We ran r2SCAN meta-GGA on monoclinic Mo3Rb2O10 in No. 15 and found that its depth of the self-trapped electron's level is 1.81 eV and its electron self-trapping energy is 0.81 eV.

We ran r2SCAN+U on triclinic PuCsHCl6 in No. 1 and found that its calculated band gap is 1.68 eV.

When Si on B's site in Tb3WO6(BO3) in P63 is calculated with r2SCAN with HSE06 band edges, the emission width at 300 K (hole capture at charge 0) is 0.91 eV.

When C24H28N4O4 in P-1 is calculated with r2SCAN+rVV10, the volume is 8.5 Å³/atom.

In the lab, PbSrO3 (Pnma) shows a formation enthalpy of -949.4 kJ/mol (powder, 298.15 K, isoperibol solution calorimetry in 6M HCl). When orthorhombic PbSrO3 in No. 74 is calculated with LAK (remark: doubtful: it includes the strain energy of another functional's geometry), the formation energy is -1.95 eV/atom.

We ran r2SCAN meta-GGA on a (110) surface slab of Zn4AgLa5 (ca. 8 Å thick, outermost silver exchanged for gold) and found that its work function is 3.13 eV.

When vanadium on the Mg site in cubic Mg3N2 is calculated with r2SCAN with HSE06 band edges (remark: further charges may be stable), the transition level above valence band (+3/+2) is 1.42 eV, the transition level below conduction band (+3/+2) is 1.34 eV, the transition level above valence band (+2/+1) is 1.93 eV and the transition level below conduction band (+2/+1) is 0.82 eV.

We ran r2SCAN meta-GGA on orthorhombic Al6CuCo5 in No. 65 and found that its resistivity times mean free path along worst axis is 29.3 ×10⁻¹⁶ Ω m² and its spin polarisation of current is 13 %.

We ran r2SCAN+U on Cr3TeO8 in P63mc and found that its calculated band gap is 0.52 eV.

When Li2YPd2 in P4/mmm is calculated with r2SCAN meta-GGA, the volume is 17.7 Å³/atom.

When monoclinic Ga2Ni4Ca3 in No. 12 is calculated with r2SCAN meta-GGA, the bulk modulus is 72 GPa.

We ran r2SCAN meta-GGA on monoclinic Sn4Al2La3 in No. 12 and found that its formation energy is -0.64 eV/atom.

When the (331) surface of C15 ZrZn2 in Fd-3m is calculated with r2SCAN meta-GGA, the surface energy is 1.82 J/m2.

When orthorhombic TiSc2BeO6 in No. 62 is calculated with HSE06 hybrid DFT, the calculated least direct gap is 5.20 eV.

When orthorhombic SnBa3O in No. 74 is calculated with HSE06+SOC, the undoped carriers of each sign (300 K) is 3.4e+18 per cm³, the undoped carriers of each sign (600 K) is 1.6e+19 per cm³ and the undoped carriers of each sign (900 K) is 3.6e+19 per cm³.

We ran HSE06 hybrid DFT on MgHfPd2 in Fm-3m (+1% biaxial strain in the (111) plane) and found that its calculated band gap is 0.00 eV.